First-principles data

Calculations on BiSr3O6 (R-3, No. 148) with r2SCAN yield an atomic volume of 17 A^3/atom.
Calculations on Ni2SiO4 (Fd-3m, No. 227) with SevenNet-0 (machine-learned potential) yield an atomic volume of 10 A^3/atom. In the lab, it shows a volume of 9.30 Å³/atom (293 K, diffraction).
With PBEsol, we obtain for W2CSi (Pmc21) an atomic volume of 12 A^3/atom.
Calculations on ordered Ta0.5Nb0.5MoC (P3m1, No. 156) with r2SCAN yield an atomic volume of 13 A^3/atom.
With r2SCAN, we obtain for GeSi5 (Imm2) (+1% uniaxial strain along [001]) an atomic volume of 21 A^3/atom.
Calculations on Y3PtZn2 (P-3m1) with r2SCAN yield an atomic volume of 22 A^3/atom.
Calculations on MoMnSc2O6 (R3, No. 146) with r2SCAN yield an atomic volume of 12 A^3/atom.
Calculations on Sn2AuNi2 (P3m1, No. 156) (at p = 3 GPa) with WC yield an atomic volume of 16 A^3/atom.
Calculations on InPt (C2/m, No. 12) with r2SCAN yield an atomic volume of 19 A^3/atom.
With PBEsol, we obtain for In3SrBa2Ge3H3 (R3, No. 146) an atomic volume of 22 A^3/atom.
With r2SCAN, we obtain for CaIr12B6 (R-3m) an atomic volume of 13 A^3/atom.
Calculations on Ta2SrO6 (P-31m, No. 162) with HSE06 yield an atomic volume of 14 A^3/atom. In the lab, Ta2SrO6 (Pnma) shows a volume of 13.12 Å³/atom (diffraction).
Calculations on MnCuLa2O6 (P-1, No. 2) with r2SCAN+U yield an atomic volume of 12 A^3/atom.
With PET-OMat-S (machine-learned potential), we obtain for ordered RbLiTe0.75Se0.25 (I4mm, No. 107) an atomic volume of 32 A^3/atom.
With r2SCAN0, we obtain for galena (PbS) (Fm-3m) (+2% biaxial strain in the (111) plane) an atomic volume of 27 A^3/atom. When unstrained PbS (Fm-3m) is measured, the volume is 25.98 Å³/atom (200 K, diffraction).
With r2SCAN, we obtain for Ba4Sr2AlGaO2 (I4/mmm) an atomic volume of 31 A^3/atom.